Calculated properties

Within phonons alone in PBEsol, with the spins held in order, at 300 K, LaNi4Pd8 in I4/mmm is found to have a phonon-limited electron mean free path at 300 K of 20.3 nm and a ρph(300 K) of 13.84 micro-ohm cm. Within r²SCAN, ScPdAl in Pnma is found to have a V/N of 17.6 A^3/atom. the HgZnTe2(110) surface in I-42d (6.7 Å film) was studied in HSE12s, where its calculated lowest direct band-gap energy E_dir equals 1.989 eV. Within r²SCAN, Ca3Zn2Si4 in C2/m is found to have a second-order elastic constant C46 of -14.7 GPa. The point defect V(H) in C20H10F2N2O2 in P-1 (site 2i at 0.11 0.28 0.38) was studied in r2SCAN+rVV10 with HSE06 band edges (remark: further charges may be stable), where its number of unpaired electrons in the 0 charge state equals 1 and its number of unpaired electrons in the -1 charge state equals 0.00. Within r²SCAN, KCo2In9 in P6/mmm is found to have a modulus of rigidity of 34.8 GPa, an elastic modulus (E) of 85.6 GPa, a ν of 0.23, a crystallographic density Dx of 7.04 g cm⁻³, a B of 52.2 GPa and a Ranganathan–Ostoja-Starzewski anisotropy index of 0.06. Ac6TeO12 in R-3 was studied in r²SCAN, where its calculated band-gap energy equals 3.16 eV. Within r2SCAN+SOC, hole carriers in AgAlS2 in P3m1 is found to have a maximum power factor divided by relaxation time at 300 K of 28 ×10¹⁰ W/(m K² s), a maximum power factor divided by relaxation time at 600 K of 69 ×10¹⁰ W/(m K² s) and a maximum power factor divided by relaxation time at 900 K of 110 ×10¹⁰ W/(m K² s). Within r²SCAN, Sr5Rh2Bi in I4/mcm is found to have a lightness (L*) of 69, a CIELAB a* (+ red, − green) of 2, a CIELAB b* of -3 and a colour coordinate C* (CIELAB) of 4. Within HSE06+SOC, PbS3 in P21/m is found to have a Seebeck coefficient along the most conductive principal axis at 300 K without doping of 68 μV K⁻¹, a Seebeck coefficient along the most conductive principal axis at 600 K without doping of 49 μV K⁻¹, a Seebeck coefficient along the most conductive principal axis at 900 K without doping of 41 μV K⁻¹, an intrinsic Seebeck coefficient along the second most conductive axis at 300 K of -339 μV K⁻¹, an intrinsic Seebeck coefficient along the second most conductive axis at 600 K of -202 μV K⁻¹ and an intrinsic Seebeck coefficient along the second most conductive axis at 900 K of -145 μV K⁻¹. La2PdPtP2 in P-6m2 was studied in HSE06, where its calculated band-gap energy equals 0.00 eV. Within r²SCAN, MgIn5Ga2 in I4/mmm is found to have a Fermi-level DOS projected onto In 5s orbitals (per eV per In atom) of 0.13, a Fermi-level DOS projected onto In 5p orbitals (per eV per In atom) of 0.36, a Fermi-level DOS projected onto Ga 4s orbitals (per eV per Ga atom) of 0.11 and a Fermi-level DOS projected onto Ga 4p orbitals (per eV per Ga atom) of 0.37. Pd4Ag3Zn in R-3m was studied in GGA-PBEsol, where its modulus of rigidity equals 53 GPa and its elastic modulus (E) equals 142 GPa. Within r2SCAN+rVV10, HgCd5Te2Se4 in C2 is found to have a V/N of 30.4 A^3/atom. Within LDA, La4BiS7 in P-4m2 (at 3 GPa) is found to have a V/N of 21.8 A^3/atom. Within r2SCAN+rVV10, 56.5ZrO2-30.5HfO2-13La2O3 glass (mol%) (remark: a learned potential made the glass) is found to have a mass density ρm of 6.71 g cm⁻³. Fm-3m LaN(100) on I-42d CuGaS2(101) was studied in r2SCAN+rVV10, where its work of separation (WoS) equals 1.03 J/m^2, its shortest nearest-neighbour distance across the interface equals 1.90 Å and its potential step due to the interface dipole equals -1.70 eV. Within PBEsol+DMFT, Ta2V3 in Fmmm (at 8 GPa) is found to have a largest lasting magnetic moment of any d shell in the paramagnetic regime of 0.299 Bohr magnetons, a largest equal-time local magnetic moment of any d shell of 1.896 Bohr magnetons and a QP mass enhancement of 1.227. Mg5Pd4Zn in P4/mmm was studied in r²SCAN, where its lightness (L*) equals 87, its CIELAB a* (+ red, − green) equals 2, its CIELAB b* equals 2 and its colour coordinate C* (CIELAB) equals 3. Measurements on La2O3 (Ia-3) find a volume of 18.62 Å³/atom (diffraction). hexagonal La2O3 in P-3m1 was studied in LDA, where its V/N equals 15.6 A^3/atom. Within HSE06, the point defect Mg(Ga) in Ga4AsP3 in P-43m is found to have an E(0/−) - E_VBM of 0.05 eV and an E_CBM - E(0/−) of 1.89 eV. Within r²SCAN, Pb3HgSnS5 in R3m is found to have a V/N of 25.0 A^3/atom. Within r²SCAN, NiRh3Ga2 in P4/mmm is found to have a Vzz(Ni) of -3.46 ×10²¹ V/m², a ηQ(Ni) of 0.00, a magnitude of e²qQ/h at the Ni site of 13.6 MHz, a highest nuclear quadrupole resonance frequency of nickel of 6.78 MHz, a Vzz(Ga) of -0.82 ×10²¹ V/m² and a ηQ(Ga) of 0.00. Ba2AgAu3As4 in P-4m2 was studied in r²SCAN, where its average QTAIM charge of Ba equals 1.37 e, its average QTAIM charge of Ag equals 0.04 e, its average QTAIM charge of Au equals -0.48 e and its average QTAIM charge of As equals -0.33 e.